Calculated properties

Compound & Space group & System & expt. & Functional & Remark & Result \\
\hline
chalcopyrite Ga2AsP & I-42d & As vacancy & - & r2SCAN with HSE06 band edges & further charges may be stable & transition level above valence band (+3/+1) 0.02 eV; transition level below conduction band (+3/+1) 2.03 eV; transition level above valence band (+1/-1) 0.94 eV; transition level below conduction band (+1/-1) 1.11 eV; transition level above valence band (-1/-2) 1.67 eV; transition level below conduction band (-1/-2) 0.39 eV \\
Ag3VS4 (silver vanadium sulfide) & P-43m & - & - & r2SCAN+rVV10 & - & field gradient Vzz (Ag) -4.86 ×10²¹ V/m²; field gradient's asymmetry (Ag) 0.00; field gradient Vzz (V) 0.00 ×10²¹ V/m²; field gradient Vzz (S) -0.58 ×10²¹ V/m²; field gradient's asymmetry (S) 0.00; quadrupole coupling size (S) 0.980 MHz \\
Rh-Ir compound Rh8Ir & I4/mmm & - & - & DFT (r2SCAN) & - & states at the Fermi level per eV per atom of its element (Rh 4d) 1.05; states at the Fermi level per eV per atom of its element (Ir 5d) 1.12 \\
amorphous Sb33Te31Si25Se11 & - & - & - & r2SCAN with HSE06's shift & a learned potential made the glass & refractive index at 1550 nm 4.136 \\
Sc2AsO2 & I4/mmm & - & - & DFT (r2SCAN) & - & states at the Fermi level 0.13 per eV per atom \\
Ga10Ba3GeO20 & C2/m & - & - & hybrid DFT (HSE06) & - & electronic permittivity 3.29; refractive index 1.81; birefringence 0.028; reflectance below the gap 0.083; electronic polarisability 46.7 Å³ per formula unit \\
Al4Sb3As & P-43m & - & - & r2SCAN and r2SCAN+rVV10 & signs depend on the cell's orientation & electrons' part of the Pockels coefficient (r41) 2.15 pm/V \\
Ir4Ag2B3 (iridium silver boride) & Amm2 & - & - & DFT (r2SCAN) & - & elastic constant (C44) 61.4 GPa; elastic constant (C55) 60.6 GPa; elastic constant (C66) 74.1 GPa \\
W4B3C3 & C2/m & superlattice with 2/2 periodicity & - & hybrid DFT (HSE06) & - & calculated band gap 0.00 eV \\
Y2CrGaC (yttrium chromium gallium carbide) & P4/mmm & - & - & DFT (r2SCAN) & - & reflectance (450 nm) 47 %; reflectance (550 nm) 50 %; reflectance (633 nm) 48 %; reflectance (650 nm) 48 % \\
CrFe3P4 (chromium iron phosphide) & Pm & - & - & DFT (r2SCAN) & - & mean Bader basin volume (Cr) 9.0 Å³; mean Bader basin volume (Fe) 9.5 Å³; mean Bader basin volume (P) 14.0 Å³ \\
zinc germanium phosphide & P-4m2 & +2% (001) biaxial strain & unstrained ZnGeP2 (I-42d): volume = 20.05 Å³/atom (diffraction) & PET-MAD-S 1.6 (machine-learned potential) & - & volume 20.4 Å³/atom \\